Simulation summary

BaIrSn in No. 14
functional: r2SCAN
N_5d(EF) of Ba in states/(eV·Ba atom): 0.29
N_5d(EF) of Ir in states/(eV·Ir atom): 0.51
N_5s(EF) of Sn in states/(eV·Sn atom): 0.030
N_5p(EF) of Sn in states/(eV·Sn atom): 0.53

Na2HgPdF6 in P1
functional: HSE06
theoretical Eg: 3.37 eV

Sc5GeTe4 in No. 87
functional: r²SCAN+rVV10
total magnetic moment per atom: 0.00 μB per atom

La2Ag3ZnSn4 in P-4m2
functional: r2SCAN
unscreened Drude plasma energy: 3.90 eV
unscreened plasma energy (minimum over polarisation directions): 1.73 eV
lowest-energy plasmon: 12.32 eV
αs (opaque sample): 42 %
visible light transmittance of a 10 nm film: 21 %
spectral width of the hyperbolic regime: 0.00 eV

Zn4V2O9 in No. 4, Zn_i, in the growth limit that most favours this defect
functional: r²SCAN with HSE06 band edges
formation energy in the +2 charge state with the Fermi level at the valence band maximum: -3.25 eV
formation energy in the 0 charge state with the Fermi level at the valence band maximum: 2.56 eV

ScNiIn2 in No. 63
functional: r2SCAN
modulus of rigidity: 44.5 GPa
Young's modulus: 116 GPa
negative ratio of transverse to axial strain: 0.30
density ρ: 7.29 g/cm³
bulk modulus: 97.5 GPa
elastic anisotropy (universal index): 1.5

LiGd4CuO8 in No. 65
functional: r²SCAN shifted to the HSE06 gap
theoretical onset–gap separation (E_onset − E_gap): 0.77 eV
photon energy hν at the 10 per micron onset of direct absorption: 3.00 eV
absorption coefficient at 589 nm from direct transitions: 0.00 per μm
η_max of an ideal 0.5 μm thick solar cell (direct transitions only): 7.7 %

HfZrAu6 in C2/m
functional: r2SCAN
reflectance at 450 nm: 38 %
reflectance at 550 nm: 46 %
reflectance at 633 nm: 54 %
reflectance at 650 nm: 55 %

P-3m1 Ta2C(0001) on Fm-3m TaN(100), fit 2
functional: r²SCAN+rVV10
work of separation W_sep: 3.74 J m⁻²
shortest interatomic distance across the interface: 2.20 angstrom
contact potential difference: 1.92 eV

Cs2ZnMnF6 in No. 225
functional: r²SCAN+U
E_above_hull: 22 meV/atom
density ρ: 5.33 g/cm³

LaPt2B in P6222
functional: r2SCAN
cell volume per atom: 17.8 Å³ per atom
expt.: volume = 17.38 Å³/atom (diffraction)

RaAgAmTe3 in No. 63
functional: r²SCAN+rVV10
size of the spin moment per americium atom with spin-orbit interaction included: 6.03 μB